Calculated properties

When Fe2MnSi in P4/mmm is calculated with r2SCAN meta-GGA, the reflectance (λ = 450 nm) is 57 %, the reflectance (λ = 550 nm) is 59 %, the reflectance (λ = 633 nm) is 61 % and the reflectance (λ = 650 nm) is 62 %. We ran r2SCAN shifted to the HSE06 gap on Cu2SiSe3 in Cmc21 and found that its refractive index for 589 nm light polarised parallel to the a-axis is 3.36, its index of refraction along b at a wavelength of 589 nm is 3.27 and its index of refraction for c-polarized light (589 nm) is 3.60. Experiment gives PuS (Fm-3m) a bulk modulus of 119 GPa. Experiment gives PuS (NaCl type, Fm-3m) a density of 10.6 g/cm³ (from X-ray cell). We ran r2SCAN meta-GGA on PuS in R-3m and found that its shear modulus is 55.7 GPa, its Young's modulus is 135 GPa, its Poisson's ratio ν is 0.21, its theoretical density is 10.3 g cm⁻³, its inverse volume compressibility is 75.9 GPa and its universal anisotropy factor A_U is 2.4. We ran r2SCAN meta-GGA on O2S22Sr6V9 in P-1 and found that its energy above the convex hull is 0.0 meV/atom, its cohesive energy is 4.80 eV/atom and its theoretical density is 3.55 g cm⁻³. When Sb on Ge's site in Sr5Ge2N6 in C2/c is calculated with r2SCAN with HSE06 band edges (remark: further charges may be stable), the (+/-) level relative to the valence band maximum is 2.07 eV and the (+/-) level's depth below the conduction band minimum is 0.44 eV. When FePt2Zn in P4/mmm (+2.4% biaxial strain in the (001) plane) is calculated with DFT-LDA, the D(E) averaged from about 0.2 eV below to about 0.2 eV above E_F is 0.463 states/eV per atom, the average band velocity magnitude at E_F is 5.330 10⁵ m/s, the spin polarization around the Fermi energy is -42.27 %, the maximum atom-resolved spin moment is 2.823 μB, the orbital moment of the most magnetic element is 0.080 μB and the E_strained − E_unstrained is 11.46 meV/atom. When Cl6MgNaPb in P-31c is calculated with HSE06 hybrid DFT, the calculated direct band gap is 1.94 eV. We ran r2SCAN+rVV10 on Br8Hg2PdTl in P-1 and found that its cell volume per atom is 31.5 A^3/atom. When CaInSn in P63/mmc is calculated with r2SCAN meta-GGA, the principal EFG component V_zz at the In site is 5.75 ×10²¹ V/m², the In quadrupolar asymmetry parameter η_Q is 0.00, the absolute value of the nuclear quadrupole coupling constant of indium is 107 MHz, the frequency of the uppermost In NQR line is 17.9 MHz, the principal EFG component V_zz at the Sn site is -5.68 ×10²¹ V/m² and the Sn quadrupolar asymmetry parameter η_Q is 0.00. When Ag2S4W in I-42m (+3% axial strain in the [100] direction) is calculated with r2SCAN+rVV10, the cell volume per atom is 24.2 A^3/atom. When NS3Tb3 in Pnma is calculated with HSE06 hybrid DFT (remark: 4f levels left out), the calculated energy gap is 2.16 eV. We ran r2SCAN meta-GGA on Fe17N3Y2 in P63/mmc and found that its cell volume per atom is 12.4 A^3/atom. When a Ga6Hf3Mn2(0 1 1) slab in Pmmn is calculated with r2SCAN meta-GGA, the surface energy γ is 1.53 J/m^2. Experiment gives Al4Na2O16Si4Sr (Iba2) a refractive index of 1.574 (stronalsite, at 589 nm, greatest principal value). We ran r2SCAN shifted to the HSE06 gap on Al4Na2O16Si4Sr in Iba2 and found that its refractive index for 589 nm light polarised parallel to the a-axis is 1.55, its index of refraction along b at a wavelength of 589 nm is 1.56 and its index of refraction for c-polarized light (589 nm) is 1.56. Measurements on V (Im-3m) find a volume of 13.85 Å³/atom (diffraction). When V in Pm-3n is calculated with CHGNet 0.3.0 (machine-learned potential), the cell volume per atom is 13.5 A^3/atom. When CdH4MgO4 in P1 is calculated with r2SCAN meta-GGA (remark: doubtful), the m_h* (harmonic average over directions) is 1.263 mₑ.